1. Cu3Si (Cmmm, #65): DFT (r2SCAN) (remark: metallic, and in good metals electrons carry most of the heat) electron thermal conductivity ke at 300 K (WF law) 110 W/m-K, B/G 3.36, speed of longitudinal sound waves 5.35 km s⁻¹, transverse acoustic velocity 2.47 km s⁻¹, average acoustic velocity 2.78 km s⁻¹, Debye temperature TD 365 K, minimal lattice thermal conductivity (k_min) 1.1 W/m-K
2. CsCr2OsO6 (P63/mcm): r2SCAN+U formation energy from the elements -1.93 eV per atom
3. Na2CeScCl8 (P2/m): r2SCAN+U mean Bader effective charge QB of Na 0.89 e, mean Bader effective charge QB of Ce 2.12 e, mean Bader effective charge QB of Sc 2.04 e, mean Bader effective charge QB of Cl -0.74 e
4. Mo2WH3 (Cmcm): hybrid DFT (HSE06) volume per atom 8.6 Å³/atom
5. Ti4AuAsN2 (P-6m2, #187): MS1 volume per atom 13.1 Å³/atom
6. Sc8CoCu2 (P-1, #2): DFT (r2SCAN) largest local spin moment inside an integration sphere 0.96 μ_B
7. ZrSiO4(101) (zircon type) covered by Rh(111): r2SCAN+rVV10 interface distance d_int 2.22 Å
8. Cs3TiF8 (Cmcm, #63): DFT (r2SCAN) effective density of states at the valence band edge at 300 K 7.8e+20 cm^-3, energy offset ΔE to the next same-spin valence band 0.04 eV, energy separation between the spin-up and spin-down valence-band maxima 0.27 eV
9. MnIn2Zr2S6(10-1) surface (C2/m, #12), terminated by 3 S over MnIn2Zr2, from the bulk band edges: hybrid DFT (HSE06) VBM depth below vacuum 4.68 eV
10. Pu3Br7Cl (P3m1, #156): r2SCAN+rVV10 PDOS(EF) of plutonium 6d orbitals per eV per atom of Pu 0.050, PDOS(EF) of plutonium 5f orbitals per eV per atom of Pu 2.67, PDOS(EF) of bromine 4p orbitals per eV per atom of Br 0.030, PDOS(EF) of chlorine 3p orbitals per eV per atom of Cl 0.039
11. Mg2ScMoO6 (P1, #1): r2SCAN+U mean Mg Bader volume 4.7 Å^3, mean Sc Bader volume 8.4 Å^3, mean Mo Bader volume 9.4 Å^3, mean O Bader volume 13.6 Å^3
12. AgHgSbSe2 (P21/m): r2SCAN+rVV10 effective hole mass along a direction tilted 16° from the normal to the a–b plane 0.18 m_0, hole effective mass along b 0.42 m_0, m* of holes at 16° from the a-axis 0.92 m_0
13. delta-Ga2O3: r2SCAN shifted to the HSE06 gap E_onset (direct absorption, α = 10/μm) 5.48 eV, direct optical absorption coefficient α at λ = 589 nm 0.00 per μm, maximum theoretical PV efficiency for a 0.5-micrometer-thick absorber (direct absorption only) 0.0 %
14. Co2CrO5 (C2/c, #15): r2SCAN+U shear modulus 137 GPa, elastic modulus 338 GPa, negative ratio of transverse to axial strain 0.24, theoretical density 5.72 g/cm³, K 211 GPa, A^U 0.37
15. Sc2SnSe4 (Cmcm, #63): DFT (r2SCAN) formation energy from the elements -1.49 eV per atom
16. Mn3O2(BO3) (Pbam, #55): hybrid DFT (HSE06) largest sphere-integrated Mn moment magnitude 4.22 μ_B
17. lithiowodginite (LiTa3O8), F substitutional on O, site (0.15, 0.05, 0.06), multiplicity 8, Wyckoff letter f: r2SCAN with HSE06 band edges (remark: further charges may be stable) (0/+) thermodynamic transition level above the valence band edge 4.60 eV, (0/+) thermodynamic transition level below the conduction band edge 0.34 eV
18. Cu3NbSe3Te (R3m, #160): DFT (PBEsol) min. optical phonon freq. at Γ (imag. as negative) 71.22 cm⁻¹, ε∞ (isotropic average) 8.635, average lattice thermal conductivity at 300 K 5.223 W/m-K, in-plane (⊥ c) lattice thermal conductivity at 300 K 5.181 W/m-K, κph ∥ c at 300 K 5.307 W/m-K, isotopically pure lattice thermal conductivity κ_pure at 300 K, averaged over x, y and z 5.313 W/m-K
19. CsSnI3 (Pnma): B3LYP (remark: it relaxed far from the starting structure) volume per atom 51.2 Å³/atom; vs experimental value: volume 43.59 Å³/atom (300 K, diffraction)
20. Au4Li (I4/mmm, #139): DFT (r2SCAN) ρλ figure of merit for c-axis transport 15.88 10⁻¹⁶ Ω m²
21. Hf18.3Ti15O66.7 glass: r2SCAN+rVV10 (remark: a learned potential made the glass; this method failed its lab check; its conductivities tend to be low) κAF at 100 K 0.407 W/m-K, κAF at 150 K 0.584 W/m-K, κAF at 200 K 0.722 W/m-K, κAF at 250 K 0.823 W/m-K, κAF at 400 K 0.990 W/m-K, κAF at 500 K 1.04 W/m-K
22. Mg4SiS6(001) surface (Cc, #9): DFT (r2SCAN) specific surface energy 0.58 J/m^2
23. Na4PuO4(OH)3·2H2O (P-1), Na 1s core level: hybrid DFT (HSE06) core-level binding energy referenced to the VBM 1067.10 eV
24. BaSn2F10 (C2/c, #15): hybrid DFT (HSE06) computed direct gap Eg^dir 6.92 eV, computed band gap including spin-orbit coupling 6.92 eV, computed SOC-corrected minimum direct gap 6.92 eV